Computed values

When monoclinic Sr4O2I3Br (space group #8) is calculated with WC, the mean atomic volume is 29.7 A^3/atom.
We ran r2SCAN+D3(BJ) on monoclinic Sb2STe2 (space group #12) and found that its mean atomic volume is 32.8 A^3/atom.
We ran DFT (r2SCAN) on orthorhombic CuNiSbS4 (space group #74) and found that its mean atomic volume is 18.5 A^3/atom.
When chalcopyrite AgGaSe2 (space group #122) is calculated with DFT (LDA), the mean atomic volume is 23.5 A^3/atom. Experiment gives it a volume of 24.26 Å³/atom (diffraction).